{"formula": "Ir₂V", "sg": "Cmcm", "xc": "PBEsol", "density of electronic states g(E) within roughly 0.2 eV on either side of the Fermi level [states/eV per atom]": 0.947}
{"formula": "LaPdSb2", "case": "(100) film, about 9 Å thick, with As for the outermost Sb", "xc": "PBEsol", "mean distance to the closest neighbouring atom [Å]": 2.743, "geometric thickness (center to center of the outermost atoms) [Å]": 6.782, "shortest interatomic distance between a substituted site and the remainder of the film [Å]": 2.430}
{"formula": "Y4NiCu3", "sg": "Pm", "xc": "r²SCAN", "ε′(633 nm)": -5.9, "imaginary part of the relative permittivity at 633 nm": 15}
{"formula": "LaB2O4Cl", "sg": "P-1", "xc": "r²SCAN+rVV10", "E_form [eV/atom]": -3.00}
{"formula": "LaNbO4", "sg": "Cmc21", "xc": "HSEsol", "calculated E_g (direct) [eV]": 4.739, "experimental value": "LaNbO4 (C2/c): optical gap 4.35 eV (from a fit that allows for excitons, at an unstated temperature, by diffuse reflectance, on a powder)"}
{"formula": "HfCu₂O₅", "sg": "Imm2", "xc": "r²SCAN", "volumetric mass density [g/cm^3]": 6.22, "cohesive energy E_c [eV/atom]": 5.15}
{"formula": "substitutional Sc on the Al, Ga or In site at the In₀.₅Al₀.₅As/In₀.₅Ga₀.₅As(001) heterointerface", "case": "1.44×10¹⁴ cm⁻²", "xc": "r²SCAN", "segregation energy from bulk In₀.₅Ga₀.₅As [eV]": -0.02, "segregation energy from bulk In₀.₅Al₀.₅As [eV]": -0.03, "partitioning energy (bulk In₀.₅Al₀.₅As minus bulk In₀.₅Ga₀.₅As) [eV]": 0.01, "change in the band offsets of In₀.₅Al₀.₅As relative to In₀.₅Ga₀.₅As [eV]": 0.02}
{"formula": "Bi₂In₈Au", "sg": "C2/m", "xc": "r²SCAN", "density of states at the Fermi level with spin-orbit coupling [per eV per atom]": 0.42}
{"formula": "Rh3AsP", "sg": "I212121", "case": "+0.8% biaxial strain in the (100) plane", "xc": "PBEsol", "remark": "without LO-TO splitting", "maximum zone-center phonon frequency (no LO-TO splitting) [cm⁻¹]": 408}
{"formula": "Ba2WInO6", "sg": "Fm-3m", "xc": "LDA", "density of electronic states g(E) within roughly 0.2 eV on either side of the Fermi level [states/eV per atom]": 0.745}
{"formula": "CuLiCs₂Cl₄", "sg": "Fddd", "xc": "r²SCAN", "electronic band gap at the r2SCAN level without SOC [eV]": 3.18}
{"formula": "AuGeAs2", "sg": "C2/m", "xc": "HSE06", "lowest optical-branch frequency at the BZ center (negative for an imaginary mode) [cm⁻¹]": -38.51}
{"formula": "La3ZnIn2", "sg": "P4/mmm", "case": "(110) surface, 5.3 Å film", "xc": "BLYP", "remark": "doubtful: it includes the strain energy of another functional's geometry", "γ_surf [J/m^2]": 0.63}
{"formula": "LiZrGe", "sg": "I4/mmm", "xc": "OFR2", "E_form [eV/atom]": -0.64}
{"formula": "RuNaF₅", "sg": "C2/c", "xc": "r²SCAN", "Ru 4d PDOS per atom integrated over occupied states": 5.6, "barycentre of the filled part of the Ru 4d band referenced to the valence band edge E_v [eV]": -3.73, "F 2p PDOS per atom integrated over occupied states": 5.6, "barycentre of the filled part of the F 2p band referenced to the valence band edge E_v [eV]": -4.50}
{"formula": "PbO", "sg": "P4/nmm", "xc": "r²SCAN+D4", "calculated smallest valence-to-conduction band separation at the same k-point [eV]": 2.68, "experimental value": "smallest direct gap 2.84 eV (300 K, optical absorption)"}
{"formula": "CaF₂(110)–Sr(001) interface", "xc": "r²SCAN+rVV10 with HSE06 band edges", "electron barrier height [eV]": 1.64}
{"formula": "Mo₃Ta₅", "sg": "Im-3m", "xc": "LDA", "density of electronic states g(E) within roughly 0.2 eV on either side of the Fermi level [states/eV per atom]": 0.928}
{"formula": "NiMnAs₆", "sg": "C2/m", "xc": "r²SCAN", "ρλ along the worst axis [×10⁻¹⁶ Ω m²]": 26.0}
{"formula": "NiCo₈MoTa₂", "sg": "P3m1", "case": "neutral V_Co defect (next to 12 Co, 3 Mo and 1 Ta), 36-atom simulation cell, with respect to the elemental phases", "xc": "r²SCAN+rVV10", "defect formation energy [eV]": 2.48}
{"formula": "Fe₃MnCa₄O₁₀", "sg": "P2₁/c", "xc": "r²SCAN+U", "largest local moment [μB]": 3.93, "volume magnetization μ_0M [T]": 0.00, "FM stabilisation energy against the most favourable competing order [meV per magnetic atom]": -132}
{"formula": "Zr₂AgTl₃Se₆", "sg": "C2/m", "xc": "r²SCAN+rVV10", "minimum zirconium–selenium bond distance d_min [Å]": 2.69, "minimum silver–selenium bond distance d_min [Å]": 2.82, "minimum thallium–selenium bond distance d_min [Å]": 3.17}
{"formula": "MgAgNaF₄", "sg": "Imma", "xc": "r²SCAN", "E_form [eV/atom]": -2.78}
{"formula": "(LaₓGd₁₋ₓ)₂O₃ (x = 0.625)", "sg": "P-3m1", "case": "random alloy", "xc": "r²SCAN", "average magnitude of the local Gd spin moment (atomic spheres) [μB]": 6.84}
{"formula": "CoZr₃", "sg": "Cmcm", "xc": "r²SCAN", "remark": "metallic, and in good metals electrons carry most of the heat", "Pugh's ductility index (B/G)": 2.50, "P-wave velocity V_P [km s⁻¹]": 4.70, "v_t [km s⁻¹]": 2.40, "average speed of sound [km s⁻¹]": 2.69, "Debye temp. [K]": 296, "minimum lattice thermal conductivity [W/m·K]": 0.72}
{"formula": "Li4Ca3AlPN6", "sg": "P2/m", "xc": "HSE06", "calculated smallest valence-to-conduction band separation at the same k-point [eV]": 3.24}
{"formula": "Ag₆Te₂Se", "sg": "C2/m", "case": "holes", "xc": "HSE06+SOC", "thermoelectric power at 900 K and a carrier density of 1e+18 cm⁻³ [μV/K]": -42, "thermoelectric power at 900 K and a carrier density of 1e+19 cm⁻³ [μV/K]": 22, "thermoelectric power at 900 K and a carrier density of 1e+20 cm⁻³ [μV/K]": 182, "thermoelectric power at 900 K and a carrier density of 1e+21 cm⁻³ [μV/K]": 87}
{"formula": "Tl₂BeF₄(001) (Pnma) on LaTaO₄(100) (P2₁/c)", "xc": "r²SCAN+rVV10 with HSE06 band edges", "valence band step from the substrate to the film [eV]": -0.19, "conduction band step from the substrate to the film [eV]": -0.12}
{"formula": "InZrHf₂C", "sg": "P4/mmm", "xc": "r²SCAN", "ρλ along the worst axis [×10⁻¹⁶ Ω m²]": 19.7}
{"formula": "Be₂ZnSe₃", "sg": "Cc", "case": "Al_Be defect, 4a (0.0, 0.25, 0.5), allowed μ_i giving the lowest defect ΔH_f", "xc": "r²SCAN with HSE06 band edges", "remark": "further charges may be stable", "charge-state +1 formation energy (E_F at the VB maximum) [eV]": -1.47, "charge-state -1 formation energy (E_F at the VB maximum) [eV]": 4.71, "charge-state -2 formation energy (E_F at the VB maximum) [eV]": 8.81, "charge-state -3 formation energy (E_F at the VB maximum) [eV]": 12.43}
{"formula": "SrIn₂S₄ (strontium thioindate)", "sg": "Fddd", "case": "Ni_In defect, 32h site at (0.09, 0, 0.95), under the most favorable growth conditions for the defect", "xc": "r²SCAN+rVV10 with HSE06 band edges", "remark": "further charges may be stable", "charge-state +3 formation energy (E_F at the VB maximum) [eV]": 1.89, "charge-state +2 formation energy (E_F at the VB maximum) [eV]": 0.99, "charge-state +1 formation energy (E_F at the VB maximum) [eV]": 0.94, "charge-state 0 formation energy (E_F at the VB maximum) [eV]": 1.33, "charge-state -1 formation energy (E_F at the VB maximum) [eV]": 2.71, "charge-state -2 formation energy (E_F at the VB maximum) [eV]": 6.02}
{"formula": "amorphous Zn43Sn37In20 oxide", "xc": "r²SCAN+rVV10", "remark": "a learned potential made the glass", "harmonic heat capacity at 500 K [J/(g K)]": 0.471, "harmonic heat capacity at 600 K [J/(g K)]": 0.485}